DFT results

At the SCAN+rVV10 level, Nb substituting for Mo in TaMoAs2 (space group P-3m1) (1 in 9) (remark: doubtful: it includes the strain energy of another functional's geometry) shows a ΔE_sub of -1.0 eV.
At the HSE06 level, Be4SO3 (space group Amm2, No. 38) shows a calculated electronic band gap of 4.2 eV.
According to r2SCAN, MnCo3S4 (space group P-43m, No. 215) has a Nv at 300 K of 6.2e+20 cm^-3, an energy separation to the next valence band of the same spin of 0.00 eV and a separation of the valence-band edges of the two spin channels of 0.25 eV.
According to r2SCAN, Tl3Ho5 (space group I4/mcm, No. 140) has a shear modulus of 37 GPa and a Young's modulus (Y) of 92 GPa.
At the HSE06 level, CdMg2STe2 (space group C222) shows a ΔHf of -0.9 eV atom⁻¹.
According to r2SCAN, La2MgAl3 (space group P63/mmc) has a partial DOS of La 5d states at EF per eV and La atom of 0.74, a partial DOS of La 4f states at EF per eV and La atom of 0.086 and a partial DOS of Al 3p states at EF per eV and Al atom of 0.26.
At the r2SCAN+rVV10 level, SnCaSr (space group Pnma, No. 62) shows a crystallographic density Dx of 3.96 g cm⁻³, an energy above the lowest-energy combination of other phases of -36 meV per atom and an atomisation energy per atom of 3.36 eV atom⁻¹.
According to DD-RSH-CAM, an O vacancy in ZrHf7O16 (space group P-1, No. 2) (Wyck. 2i, x/a = 0.24, y/b = 0.95, z/c = 0.36) (remark: further charges may be stable) has an ε(+2/+1) − Ev of 4.24 eV, an Ec − ε(+2/+1) of 2.46 eV, an ε(+1/0) − Ev of 4.84 eV and an Ec − ε(+1/0) of 1.87 eV.
Experiment gives undoped Ba2CdTeO6 (I4/m) a band gap of 3.3 eV (powder, diffuse reflectance). According to HSE06, a neutral O vacancy in Ba2CdTeO6 (space group Fm-3m) (30-atom cell) (remark: doubtful) has a calculated maximum bandgap in the neighbourhood of the Fermi energy of 0.523 eV.
According to r2SCAN, Na5Cd3F12 (space group P-62m) has a Cd magnetic moment of 0.07 μ_B.
At the r2SCAN + SOC level, Ni12Co5Y2 (space group R-3m, No. 166) shows a spin magnetization μ₀M of 0.75 T.
According to LDA, the (11-20) surface of AgZnGa (space group P3m1) (7.3 Å film) has a density of states within about 0.2 eV of the Fermi energy of 0.395 states/eV per atom.
According to r2SCAN, Ba2RhOF6 (space group Cc) (remark: may be too low, without LO-TO splitting) has a largest phonon frequency in the Brillouin zone of 687 cm⁻¹.
At the r2SCAN+rVV10 level, Y6Sb2As3Te (space group C2/m, No. 12) shows a shear modulus of 50.1 GPa, a Young's modulus (Y) of 123 GPa, a Poisson's ratio ν of 0.23, a crystallographic density Dx of 5.83 g cm⁻³, a bulk modulus under hydrostatic loading of 75.3 GPa and a universal anisotropy of 0.75.
According to HSE06 + SOC, holes in Na3MoO3F3 (space group R3) (remark: The holes are so heavy that they may hop rather than move in bands, which the calculation assumes) has a Seebeck coefficient S at T = 300 K and doping concentration 1e+18 cm⁻³ of 815 μV K⁻¹, a Seebeck coefficient S at T = 300 K and doping concentration 1e+19 cm⁻³ of 616 μV K⁻¹, a Seebeck coefficient S at T = 300 K and doping concentration 1e+20 cm⁻³ of 418 μV K⁻¹ and a Seebeck coefficient S at T = 300 K and doping concentration 1e+21 cm⁻³ of 217 μV K⁻¹.
According to PBEsol, AlGa2B2Sb5 (space group R3m, No. 160) (remark: without LO-TO splitting) has an ω_max(Γ) of 562 cm⁻¹.